Calculated properties

## CuAmF$_6$ (space group #225)
r²SCAN results
V/N: 17.7 Å³ per atom

## CuMoO$_4$ (space group #63)
r²SCAN results
V/N: 12.8 Å³ per atom
experiment: CuMoO4 (P-1): volume = 12.68 Å³/atom (diffraction)